DFT results

HSE06 predicts that C3H9Br2IS in C2/c has a unit-cell parameter a of 15.59 angstrom, a c lattice constant of 15.47 angstrom, a theoretical density of 2.177 g/cm³, a mean nearest-neighbour (NN) spacing of 1.436 angstrom, a lattice angle β of the conventional cell of 114.5 degrees and a shortest H–X distance (X in the first shell) of 1.088 angstrom. Measurements on C3H9Br2IS (C2/c) find a = 15.057, b = 9.757, c = 14.982 Å (single crystal, 293 K, single-crystal X-ray diffraction, on the paper's own axes). HSE06+D3(BJ) gives silicon phosphide in R-3m a calculated minimum direct band gap of 2.752 eV. In the lab, SiP (Cmc21) shows a band gap of 1.71 eV. r2SCAN+rVV10 gives NbP(103) grown on cubic C(100) (remark: this method failed a lab check: work of separation) a work of separation per unit area of 2.80 J/m². r2SCAN+rVV10 gives BaB2Se6(001) grown on Pb2O3(100) a work of separation per unit area of 0.29 J/m², a shortest interatomic distance across the interface of 3.22 angstrom and an interface dipole of 0.00 eV. r²SCAN gives Y4RuPd3 intermetallic in P4/mmm (remark: metallic, and in good metals electrons carry most of the heat) a K/G of 2.58, a longitudinal wave velocity of 4.47 km s⁻¹, a vt of 2.26 km s⁻¹, a vm of 2.53 km s⁻¹, a Debye temperature of 274 K and a minimum lattice thermal conductivity κ_min of 0.66 W/mK. r²SCAN gives the (001) face of strontium nickel antimonide (SrNi2Sb2) in I4/mmm (half a plane of Sr termination above Sb) a γ_surf of 0.72 J/m². r2SCAN with HSE06 band edges predicts that O vacancy in Dy2O3 in Ia-3 has an emission FWHM at 300 K for hole capture in charge state +1 of 0.60 eV. PBEsol predicts that the neutral Yb vacancy (V(Yb)) in ytterbium nickel silicide (YbNi2Si2) in I4/mmm (relative to the pure elements, supercell of 25 atoms) has a defect formation energy of 4.19 eV. r²SCAN gives Zr3Fe2Zn3 intermetallic in P-62m a plasma frequency ωp of 3.19 eV, a r.m.s. Fermi speed of 3.11 ×10⁵ m/s, a λ × ρ0 of 17.7 ×10⁻¹⁶ Ω m², an ωp,min of 1.83 eV, a plasma frequency along the direction where it is highest of 4.88 eV and a ρ × λ (best axis) of 8.09 ×10⁻¹⁶ Ω m². r²SCAN gives Ti2PbC MAX phase a ρλ figure of merit along the worst transport axis of 40.3 ×10⁻¹⁶ Ω m². r²SCAN predicts that titanium cobalt germanide (Ti4CoGe) in P4/mcc has an imaginary dielectric function ε2 (interband only) at 0.5 eV of 77, an imaginary dielectric function ε2 (interband only) at 0.75 eV of 49, an imaginary dielectric function ε2 (interband only) at 1 eV of 33, an imaginary dielectric function ε2 (interband only) at 1.25 eV of 31, an imaginary dielectric function ε2 (interband only) at 1.5 eV of 23 and an imaginary dielectric function ε2 (interband only) at 2 eV of 20. r2SCAN+D4 gives As2Se3 in C2/m a B0 of 26 GPa. Experiment gives As2Se3 (amorphous) a bulk modulus of 14.038 GPa (298 K, isothermal, ultrasonic interferometry). r2SCAN+rVV10 predicts that BaBiBSe4 in C2/m has a formation energy per atom of -0.93 eV atom⁻¹. r²SCAN gives Ba2Sr3Au2 intermetallic in C2/m a calculated band gap including spin-orbit coupling of 0.00 eV. r²SCAN gives Tb3CoGaS7 in P63 (remark: 4f levels left out) an energy above hull (E_hull) of 24 meV per atom, a theoretical density of 5.59 g/cm³ and a total moment (4f moments not included) of 0.00 μB per formula unit. r2SCAN+U gives ZrV2O6 in Cm (remark: has imaginary modes) a largest imaginary phonon frequency of -83 cm-1, an ω_max of 894 cm-1 and an ωLO,max at Γ of 881 cm-1.